Simulation summary

YMgCo2Ge2 (P-3m1, trigonal)
functional: DFT (r2SCAN)
interband ε2 (0.5 eV): 54
interband ε2 (0.75 eV): 22
interband ε2 (1 eV): 19
interband ε2 (1.25 eV): 20
interband ε2 (1.5 eV): 16
interband ε2 (2 eV): 12

Sr3Pt4In4 (Immm, orthorhombic)
functional: DFT (r2SCAN)
resistivity times mean free path along worst axis: 29.7 ×10⁻¹⁶ Ω m²

InAlSe3 (Cmc21, orthorhombic)
functional: DFT (r2SCAN)
refractive indices for light polarised (along a): 2.679
refractive indices for light polarised (along b): 2.403
refractive indices for light polarised (along c): 2.689

Mg19GeSe6S14 (I4/m)
functional: evGW0
calculated band gap: 3.47 eV

Ti2Ga5 (P4/mbm, tetragonal), (110) facet
functional: DFT (r2SCAN)
surface energy: 1.52 J/m2

Sb4Se3S3 (P21/m)
functional: hybrid DFT (HSE06)
calculated band gap: 1.53 eV
measured: Sb4Se3S3 (alloy, Pnma): band gap = 1.33 eV (nanostructure, optical absorption)

LaAlIrO6 (P-31c, trigonal)
functional: DFT (r2SCAN)
distance to the next valence band of its spin: 0.02 eV

BaSmCuS3 (Cmcm)
functional: DFT (r2SCAN)
shear modulus: 25.4 GPa
Young's modulus: 66.1 GPa
Poisson ratio: 0.30
density: 5.18 g/cm³
hydrostatic bulk modulus: 55.5 GPa
universal anisotropy index: 3.4

amorphous Ta0.7Si0.3O2.35 on GaN
functional: r2SCAN with hybrid band edges
remark: a learned potential made the glass
hole barrier: 1.576 eV

MnHfN2 (I41/amd, tetragonal)
functional: DFT (r2SCAN)
mean interband ε2 from 800 to 2500 nm: 3.3

Ti2RuCu (P4/mmm, tetragonal)
functional: DFT (r2SCAN)
volume: 14.3 Å³/atom

2H-SnS2 (P-3m1), (0001) surface, ending in S over Sn, from the bulk band edges
functional: r2SCAN+rVV10
surface electron affinity: 5.23 eV
measured: SnS2 (P-3m1): surface electron affinity = 4.16 eV (single crystal, 300 K, slight surface contamination, possible band bending, XPS and IPES)

Mg3Pt2Ge2 (Pbcm)
functional: DFT (r2SCAN)
energy of formation: -0.65 eV/atom

Sr2MnSnSe5 (Cmc21)
functional: r2SCAN+rVV10
elastic constant (C11): 86.5 GPa
elastic constant (C12): 26.5 GPa
elastic constant (C13): 28.2 GPa
elastic constant (C22): 62.3 GPa
elastic constant (C23): 31.6 GPa
elastic constant (C33): 42.3 GPa

Au2SeS (Cm, monoclinic)
functional: HSE06+SOC
undoped Seebeck coefficient (best conducting, 300 K): -238 μV/K
undoped Seebeck coefficient (best conducting, 600 K): -169 μV/K
undoped Seebeck coefficient (best conducting, 900 K): -135 μV/K
undoped Seebeck coefficient (second, 300 K): -551 μV/K
undoped Seebeck coefficient (second, 600 K): -300 μV/K
undoped Seebeck coefficient (second, 900 K): -217 μV/K

CaSn2P2 (R-3m, rhombohedral)
functional: r2SCAN+rVV10
remark: metallic, and in good metals electrons carry most of the heat
bulk over shear modulus: 1.42
longitudinal sound speed: 4.72 km/s
transverse sound speed: 2.84 km/s
mean sound speed: 3.14 km/s
Debye temperature: 324 K
minimum lattice thermal conductivity: 0.69 W/(m K)

glassy titanium zirconium lead oxide (Zr/(Ti+Zr+Pb) = 0.23, Pb/(Ti+Zr+Pb) = 0.2)
functional: r2SCAN+rVV10
remark: a learned potential made the glass; this method failed its lab check; its conductivities tend to be low
Allen-Feldman thermal conductivity at 300 K: 0.874 W/(m K)
thermal diffusivity at 300 K: 0.364 mm²/s

CuAu6Sn (C2/m, monoclinic)
functional: DFT (r2SCAN)
states at the Fermi level: 0.26 per eV per atom

Ba6MgPd (Amm2, orthorhombic)
functional: DFT (r2SCAN)
magnetisation: 0.006 T
spin polarisation at Fermi level: -19 %

Ba2CuAu3Sn4 (P-4m2, tetragonal)
functional: DFT (r2SCAN)
field gradient Vzz (Ba): 3.71 ×10²¹ V/m²
field gradient's asymmetry (Ba): 0.11
quadrupole coupling size (Ba): 21.2 MHz
highest NQR line (Ba): 10.6 MHz
field gradient Vzz (Cu): -1.13 ×10²¹ V/m²
field gradient's asymmetry (Cu): 0.00

Pd4Pt (I4/m, tetragonal)
functional: DFT (r2SCAN)
plasma frequency: 5.98 eV
rms Fermi velocity: 3.99 ×10⁵ m/s
resistivity times mean free path: 7.16 ×10⁻¹⁶ Ω m²
lowest plasma frequency: 5.93 eV
highest plasma frequency: 6.08 eV
resistivity times mean free path along best axis: 7.11 ×10⁻¹⁶ Ω m²

BaHfSe3 (C2221, orthorhombic)
functional: r2SCAN+rVV10
permittivity at 633 nm (ε1): 8.5
permittivity at 633 nm (ε2): 1.6

Ag2HgSiS4 (I-42m)
functional: DFT (r2SCAN)
electronic permittivity by r2SCAN: 6.87

KNbO3 (Fd-3m, cubic), cesium at the potassium position (Cs_K), 1 in 8
functional: BEEF-vdW
remark: doubtful: the result may have an error that comes from the set-up or the analysis
calculated widest gap near the Fermi level: 2.772 eV
calculated gap between filled and empty levels: 2.772 eV

CaSn3Se4 (Cmmm)
functional: hybrid DFT (HSE06)
calculated band gap with spin-orbit coupling: 0.08 eV

ferroelectric KH2PO4
functional: hybrid DFT (HSE06)
energy of formation: -1.96 eV/atom
measured: KH2PO4 (I-42d): formation enthalpy = -1568.3 kJ/mol (298 K)

NaLi2Sb3S6 (C2/m, monoclinic)
functional: r2SCAN shifted to the HSE06 gap
refractive index at 589 nm (at 36° from a): 3.25
refractive index at 589 nm (at 48° from c): 3.83
refractive index at 589 nm (along b): 4.02

TiNb2Pd (P4mm)
functional: DFT (r2SCAN)
bulk modulus: 168 GPa

spinel Er2MgSe4
functional: r2SCAN+rVV10
mean phonon frequency (Er): 103 cm-1
mean phonon frequency (Mg): 231 cm-1
mean phonon frequency (Se): 141 cm-1

β′-NbRu(101)/orthorhombic GeS(100) junction
functional: r2SCAN+rVV10
remark: this method failed a lab check: work of separation
work of separation: 2.14 J/m²

La4Mo6O19 (I23)
functional: a learned potential, quasi-harmonic to first order, on a structure that the potential relaxed and DFT didn't
mean linear thermal expansion at 300 K by a learned potential: 9.0 10⁻⁶/K
mean linear thermal expansion from 300 to 1000 K by a learned potential: 10.2 10⁻⁶/K
mean Grüneisen parameter at 300 K by a learned potential: 1.33
thermal pressure coefficient at 300 K by a learned potential: 3.44 MPa/K
thermal expansion along a at 300 K by a learned potential: 9.0 10⁻⁶/K
thermal expansion along b at 300 K by a learned potential: 9.0 10⁻⁶/K

Ba2ScMoO6 (I4/mmm, tetragonal)
functional: r2SCAN+U
electron mass (in the ab plane): 1.7 m_e
electron mass (along c): 0.90 m_e